We ran r2SCAN+U shifted to the HSE06 gap on trigonal F<sub>9</sub>Li<sub>2</sub>MoTl<sub>3</sub> (P-3m1, #164) and found that its calculated absorption onset energy minus bandgap is 0.58 eV, its direct optical absorption onset E<sub>onset</sub> at 10 μm⁻¹ is 5.19 eV, its direct contribution to the absorption coefficient at 589 nm is 0.00 per μm and its ideal PCE at 0.5 μm absorber thickness (direct transitions only) is 4.2 %.
We ran DFT-r2SCAN on tetragonal Cd<sub>4</sub>MgO<sub>5</sub> (I4/mmm, #139) and found that its effective mass of holes in the a–b plane is 1.2 m₀ and its c-axis hole mass m<sub>h</sub>,c is 1.6 m₀.
We ran r2SCAN+rVV10 on monoclinic Cl<sub>6</sub>InNaRb<sub>2</sub> (P2<sub>1</sub>/c, #14) and found that its electric field gradient (EFG) V<sub>zz</sub> at rubidium nuclei is 1.80 ×10²¹ V/m², its Rb quadrupolar asymmetry parameter η<sub>Q</sub> is 0.52, its magnitude of the Rb quadrupole coupling constant is 5.81 MHz, its highest pure quadrupole resonance frequency of rubidium is 3.04 MHz, its electric field gradient (EFG) V<sub>zz</sub> at sodium nuclei is 0.073 ×10²¹ V/m² and its Na quadrupolar asymmetry parameter η<sub>Q</sub> is 0.44.
In the lab, ZnO (P63mc) shows a volume of 11.90 Å³/atom (298 K, diffraction). We ran vdW-DF2 on ZnO (F-43m) and found that its average volume per atom is 13 Å³/atom.
When Rb3Ti2Br9 (Cmc21) is calculated with r2SCAN+U+rVV10, the hull distance is 0.0 meV/atom and the ρ is 4.02 g/cc.
We ran rev-vdW-DF2 on AgTlBr2Cl2 (Cm) and found that its average volume per atom is 27 Å³/atom.
When a (100) film of AsYZr (film thickness ~8 Å, plane indexed on the ordered lattice) is calculated with DFT-r2SCAN, the DOS near E<sub>F</sub> (about ±0.2 eV) is 1.100 states/eV per atom.
We ran MS0 on NiRu4 (I4/mmm) and found that its DOS near E<sub>F</sub> (about ±0.2 eV) is 1.201 states/eV per atom.
When Zr3RhGa3Ge2 (P-62m) is calculated with DFT-r2SCAN, the absorption cross section per unit volume of a small sphere in water from 400 to 700 nm is 10 μm²/μm³ and the absorption cross section per unit volume of a small sphere in water from 700 to 1350 nm is 4.5 μm²/μm³.
We ran DFT-r2SCAN on cubic GaRhRuZr (F-43m, #216) (applied [110]–[001] shear of +3.38%) and found that its lowest q = 0 optical phonon frequency ν<sub>opt</sub> (minus sign if imaginary) is 166.5 cm^-1.
We ran DFT-PBEsol on cubic spinel Ga<sub>2</sub>O<sub>4</sub>Zn and found that its average volume per atom is 10 Å³/atom.
We ran SevenNet-l3i5 (machine-learned potential) on tetragonal Al<sub>4</sub>FeSc<sub>2</sub>Si<sub>2</sub> (I4/mmm, #139) and found that its polycrystalline shear modulus in the Voigt-Reuss-Hill approximation is 42.83 GPa, its isotropic Young's modulus in the Voigt–Reuss–Hill (VRH) scheme is 112.5 GPa, its single-crystal elastic constant C11 is 156.4 GPa, its single-crystal elastic constant C12 is 66.31 GPa, its single-crystal elastic constant C13 is 70.35 GPa and its single-crystal elastic constant C33 is 182.2 GPa.
When Be substituting for Ge in Hf3Ge2 (P4/mbm) (1 in 12) is calculated with OFR2, the DOS near E<sub>F</sub> (about ±0.4 eV) is 0.678 states/eV per atom.
When monoclinic AgBaCrSe<sub>3</sub> (P2<sub>1</sub>/m, #11) (for T = 300 K) is calculated with DFT-r2SCAN, the lattice thermal conductivity along the a axis is 0.90 W/m-K, the κ<sub>L</sub> along b is 1.4 W/m-K and the κ<sub>L</sub>,c is 0.87 W/m-K.
When trigonal AsGeInS (P3m1, #156) (for T = 300 K) is calculated with r2SCAN+rVV10, the cubic anharmonic force as a percentage of the harmonic force at classical thermal displacements is 17, the percentage of the inverse lifetime of heat-carrying phonons due to four-phonon collisions is 11 and the coherence contribution to lattice thermal conductivity in percent is 0.00.
When rhombohedral SSr<sub>2</sub>Te (R3m, #160) (in the Ba<sub>2</sub>STe lattice) is calculated with HSE12s, the calculated smallest direct gap is 2.409 eV.
When molybdenum(110)/TaN-terminated ditantalum nitride (10−11) (ε-Fe2N type) is calculated with r2SCAN+rVV10, the ideal work of separation (W<sub>sep</sub>) is 3.71 J m⁻², the W<sub>adh</sub> (upper limit 2 × metal surface energy) is 3.71 J m⁻², the θ<sub>c</sub> is 84 ° and the interlayer distance at the interface is 1.67 Å.
We ran a learned potential on Ge<sub>0.39</sub>Te<sub>0.313</sub>Se<sub>0.217</sub>Si<sub>0.08</sub> glass and found that its mass density is 4.763 g/cc, its number density is 32.730 atoms/nm³ and its mean coordination number ⟨r⟩ is 2.998.
When trigonal C<sub>3</sub>N<sub>3</sub>Nb<sub>5</sub>W (P3m1, #156) is calculated with BEEF-vdW, the calculated E<sub>gap</sub> is 0.0 eV.
We ran r2SCAN+rVV10 on a film of hexagonal tungsten disulfide (0001) on rhombohedral gallium oxide (0001) and found that its separation work is 0.439 J m⁻², its d<sub>min</sub> (film–substrate) is 2.64 Å and its interfacial dipole shift is -0.549 eV.
When monoclinic Fe<sub>3</sub>Ni<sub>4</sub>Pt (C2/m, #12) ((010)-plane biaxial strain: -1.5%) is calculated with EAM (force field), the average volume per atom is 11 Å³/atom.
We ran DFT-r2SCAN on cubic Ga<sub>5</sub>O<sub>8</sub>Zn (F-43m, #216) and found that its modulus of rigidity (G) is 71 GPa and its Young's modulus is 189 GPa.
When monoclinic BO<sub>7</sub>PZn<sub>3</sub> (Cm, #8) is calculated with DFT-r2SCAN, the constant-volume specific heat capacity at 298 K is 0.575 kJ/(kg K).
When monoclinic Ca<sub>2</sub>N<sub>3</sub>V (C2/c, #15) is calculated with PET-OMat-S+D3(BJ) (machine-learned potential), the lowest q = 0 optical phonon frequency ν<sub>opt</sub> (minus sign if imaginary) is -206.7 cm^-1.